Compound & Symmetry & Case & measured & Method & Remark & Result \\
\hline
LaPdSn3 & I4mm & - & - & r2SCAN+rVV10 & - & net magnetic moment μ 0.00 μB per atom \\
fcc calcium & No. 225 & strained +3% in shear between [001] and [110] & - & DFT-PBEsol & - & electronic MFP λ_e (T = 300 K) 16.70 nm \\
BeWO4 & F-43m & - & - & SevenNet-0 (machine-learned potential) & without LO-TO splitting & highest Γ-point phonon frequency 1034 cm^-1 \\
Rb2NaScF6 & No. 225 & - & - & DFT-r2SCAN & - & rubidium p-band centre (occupied states only) -6.62 eV \\
3R-NbS2 & R3m & - & - & rev-vdW-DF2 & - & mean atomic volume 19.2 Å³/atom \\
RbNb3O2N4 & No. 12 & - & - & r2SCAN+rVV10 & - & density 4.95 g/cm³; formation energy ΔE_cp relative to the most competing phases 34 meV atom⁻¹; cohesive energy per atom 6.23 eV atom⁻¹ \\
MgAuP & No. 62 & - & - & DFT-r2SCAN & - & mean atomic volume 17.6 Å³/atom \\
tin triphosphide & No. 166 & - & - & r2SCAN with the coupling to phonons & - & Sommerfeld constant γ from r2SCAN 2.70 mJ/(mol K²) \\
VNbS4 & No. 187 & -2.4% (0001) biaxial strain & - & rVV10 & - & length of lattice vector a 3.223 Å; c-axis lattice parameter 12.27 Å; density 4.093 g/cm³; avg. NN distance r_NN 2.428 Å; shortest Nb–X distance (X in the first shell) 2.472 Å; d_max from Nb to its first coordination shell 2.472 Å \\
gold & - & P = 6 GPa & Au (Fm-3m) at ambient pressure: volume = 16.96 Å³/atom (diffraction) & DFT-PBE & - & mean atomic volume 17.3 Å³/atom \\
tungsten oxytribromide & No. 12 & - & - & DFT-r2SCAN & - & mean atomic volume 27.0 Å³/atom \\
half-Heusler ZrCoSb & - & Si on the Sb site, site fraction 1/8 & - & DFT-r2SCAN & - & substitution energy E_sub 0.92 eV \\
Pd2TiTe2 & No. 164 & - & - & DFT-PBEsol & - & net magnetic moment μ 0.00 μB per atom \\
ZnGaAlSe4 & No. 82 & - & - & r2SCAN+rVV10 & - & density 4.78 g/cm³; formation energy ΔE_cp relative to the most competing phases 2 meV atom⁻¹; cohesive energy per atom 3.62 eV atom⁻¹ \\
Zn2SSe & P-4m2 & -1% biaxial strain in the (001) plane & - & DFT-PBEsol & - & S-wave velocity of the polycrystalline material 2.526 km/s; elastic Debye temperature θ_D 307.6 K \\
NiFe2F6 & No. 12 & - & - & r2SCAN+U & - & site magnetic moment (max.) 3.46 μB; volume magnetization μ_0M 0.63 T; energy gain of the FM state over the most stable alternative spin configuration -11 meV per magnetic atom \\
CsNiO2 & No. 122 & start: r²SCAN & - & DFT (r2SCAN) & - & energy gap E_g of the r²SCAN calculation used as input to G₀W₀ 1.08 eV \\
ScRe2 & No. 194 & - & volume = 17.23 Å³/atom (diffraction) & r2SCAN+rVV10 & - & mean atomic volume 17.0 Å³/atom \\
CaCdCl4 & - & sheet, on the lattice of CaZnCl4 & - & PBE+D3(BJ) & - & calculated smallest direct gap 4.285 eV \\
rock-salt CaS & Fm-3m & - & - & DFT-PBE & - & Voigt-Reuss-Hill Poisson ratio ν_VRH 0.220; aggregate compressional wave velocity V_P 6.529 km/s; S-wave velocity of the polycrystalline material 3.914 km/s; elastic Debye temperature θ_D 451.5 K \\
CaMnCuP2 & No. 156 & - & - & r2SCAN+rVV10 & - & net magnetic moment μ 0.00 μB per atom \\
RhSbSe & No. 31 & - & - & r2SCAN+D4 & - & net magnetic moment μ 0.00 μB per atom \\
Ba3SnSe3Cl2 & P63/mcm & - & - & DFT-HSE06 & - & calculated bandgap energy 1.98 eV \\
L12 Cu3Al & Pm-3m & - & - & DFT-r2SCAN & - & net magnetic moment μ 0.00 μB per atom \\
LaIr2Si2 & No. 139 & - & - & PET-OMAD-S (machine-learned potential) & without LO-TO splitting & highest Γ-point phonon frequency 405 cm^-1 \\
AlTiMoO6 & No. 65 & - & - & DFT-r2SCAN & - & mean atomic volume 10.1 Å³/atom \\
Cs2AgRhCl6 & No. 225 & - & - & r2SCAN+rVV10 & - & density 4.45 g/cm³; formation energy ΔE_cp relative to the most competing phases -14 meV atom⁻¹; cohesive energy per atom 3.36 eV atom⁻¹ \\
KNaSn2O3 & No. 1 & - & - & PBEsol, at 0 K, by one route & - & spontaneous polarization 8.9 μC cm⁻² \\
sodium telluride & No. 225 & - & - & GW (G₀W₀@PBE) & - & calculated bandgap energy 3.50 eV \\
nickel(II) hydroxide & No. 92 & - & Ni(OH)2 (beta, brucite type, P-3m1): ordered moment = 2 μB (powder, for Ni, neutron diffraction) & DFT-r2SCAN & - & site magnetic moment (max.) 1.61 μB; volume magnetization μ_0M 0.00 T; energy gain of the FM state over the most stable alternative spin configuration -93 meV per magnetic atom \\
CaAl2Si2-type BaCd2As2 & P-3m1 & - & band gap = 0.73 eV (powder, photoluminescence) & DFT-PBEsol & - & calculated bandgap energy 0.29 eV \\
LiFeO3 & No. 70 & - & - & r2SCAN+U & - & mean atomic volume 9.5 Å³/atom \\